Q: What does r2SCAN give for rhombohedral Li2NaRh3S6 [R-3] (+0.8% uniaxial strain along [0001])?
A: The mean atomic volume is 16.6 Å³/atom.

Task: estimate the r2SCAN result for hexagonal GeLa3NaS7 [P63].
Answer: mean atomic volume 23.3 Å³/atom

Q: What does HSE06 give for trigonal CdSeTeZn [P3m1] (-4.5% biaxial strain in the (0001) plane)?
A: The mean atomic volume is 27.3 Å³/atom.

Task: estimate the PBEsol result for tetragonal CrMoN [P4/nmm].
Answer: mean atomic volume 10.4 Å³/atom

Task: estimate the r2SCAN result for tetragonal Ca2P2Pd5 [P4/mmm].
Answer: mean atomic volume 16.7 Å³/atom

Q: What does r2SCAN give for orthorhombic Pt3Te2 [Cmcm]?
A: The mean atomic volume is 20.0 Å³/atom.

Q: What does r2SCAN give for Sc4MgAgAl2 [R-3m]?
A: The mean atomic volume is 20.4 Å³/atom.

Task: estimate the r2SCAN result for orthorhombic Ag2Ba3Pd [Pnma].
Answer: mean atomic volume 35.3 Å³/atom

Task: estimate the PBE+D3 result for cubic AlNi2Ti [Fm-3m].
Answer: mean atomic volume 12.3 Å³/atom

Q: What does r²SCAN+rVV10 give for triclinic C16H17NO5S [P-1]?
A: The mean atomic volume is 9.7 Å³/atom.

As measured, Li2GeO3 (Cmc21) has a volume of 10.66 Å³/atom (diffraction).
Task: estimate the LAK result for Li2GeO3 [Cmc21].
Answer: mean atomic volume 10.8 Å³/atom

Measurements on Zn4V2O9 (P21) find a volume of 12.17 Å³/atom (diffraction).
Q: What does r2SCAN give for Zn4V2O9 [P-3c1]?
A: The mean atomic volume is 10.1 Å³/atom.

Q: What does PET-OMAD-S (machine-learned potential) give for orthorhombic Hf2O8SiSn [Immm]?
A: The mean atomic volume is 11.1 Å³/atom.

Task: estimate the r2SCAN result for a random alloy of Nb0.5Ta0.5Al3 [I4/mmm].
Answer: mean atomic volume 15.7 Å³/atom

Task: estimate the r2SCAN result for rhombohedral AuCoIr2La6 [R3].
Answer: mean atomic volume 30.4 Å³/atom

In experiments on As2BRb3 (C2/c) at ambient pressure, the volume is 34.62 Å³/atom (diffraction).
Q: What does r2SCAN give for monoclinic As2BRb3 [C2/c] (at 4.5 GPa)?
A: The mean atomic volume is 29.2 Å³/atom.

Task: estimate the r2SCAN result for Al2WO5 [C2].
Answer: mean atomic volume 9.5 Å³/atom

When NiSn (P63/mmc) is measured, the volume is 18.18 Å³/atom (diffraction).
Q: What does r2SCAN give for hexagonal NiSn [P6/mmm]?
A: The mean atomic volume is 17.0 Å³/atom.

Task: estimate the MACE-MPA-0 (machine-learned potential) result for tetragonal Al5Cu [P4/mmm].
Answer: mean atomic volume 15.5 Å³/atom

Q: What does SevenNet-l3i5 (machine-learned potential) give for hexagonal AlW2 [P63/mmc]?
A: The mean atomic volume is 15.3 Å³/atom.

Q: What does LDA give for monoclinic Pb3S5SeSn3 [Cm] (+0.75% biaxial strain in the (100) plane)?
A: The mean atomic volume is 25.2 Å³/atom.

Task: estimate the r2SCAN result for Y5TiN6 [C2/m].
Answer: mean atomic volume 13.6 Å³/atom

Q: What does r2SCAN give for W2O3(PO4)2 [Pnnm]?
A: The mean atomic volume is 12.7 Å³/atom.

Experimentally, C4H5ON2I (P-1) has a volume of 12.42 Å³/atom (296 K, diffraction).
Q: What does r²SCAN+rVV10 give for triclinic C4H5ON2I [P-1]?
A: The mean atomic volume is 11.6 Å³/atom.